DFT results

AlB2-type NbB₂ (P6/mmm, no. 191), uniaxial strain ∥ [112̄0]: -2% by r²SCAN → volume per atom 9.1 Å³/atom
CdZnTe2 (P-4m2) by GGA-PBEsol → volume per atom 31.0 Å³/atom
FeMnTiSi (F4̄3m, no. 216) by r²SCAN → volume per atom 11.5 Å³/atom
Ga2SnS5 (Imm2) by r²SCAN → volume per atom 24.0 Å³/atom
B2 ZnCu, biaxially strained by -1% in the (111) plane by GGA-PBEsol → volume per atom 12.1 Å³/atom; vs experimental value: unstrained ZnCu (Pm-3m): volume = 12.77 Å³/atom (diffraction)
WReRuAl (F-43m) by r²SCAN → volume per atom 14.4 Å³/atom
CdHgLa (P6̄m2, no. 187) by r²SCAN → volume per atom 26.8 Å³/atom
Ti2Be (P4/nmm) by r2SCAN+rVV10 → volume per atom 14.7 Å³/atom
fluorite-type BaF₂ by DFT-LDA → volume per atom 18.7 Å³/atom; vs experimental value: volume = 19.86 Å³/atom (diffraction)
NbO₂F (P4/mmm, no. 123) by SevenNet-l3i5 (machine-learned potential) → volume per atom 15.9 Å³/atom
TlRbCl (Cmcm, no. 63) by r2SCAN+rVV10 → volume per atom 33.9 Å³/atom
Fe₂Sr₃TeO₉ (P3̄m1, no. 164) by r2SCAN+U → volume per atom 12.4 Å³/atom
RuBiO₃ (R3c, no. 161) by PET-OMat-S (machine-learned potential) → volume per atom 12.4 Å³/atom
As₂SO₆ (C2, no. 5) by r2SCAN+D4 → volume per atom 14.1 Å³/atom; vs experimental value: As2SO6 (P21212): volume = 14.31 Å³/atom (diffraction)
omega-Ti, uniaxial strain ∥ [11̄00]: +0.5% by GGA-PBEsol → volume per atom 16.5 Å³/atom; vs experimental value: unstrained Ti (P63/mmc): volume = 17.64 Å³/atom (diffraction)
Ir₂Ca₂Li (C2/c, no. 15) by r²SCAN → volume per atom 20.4 Å³/atom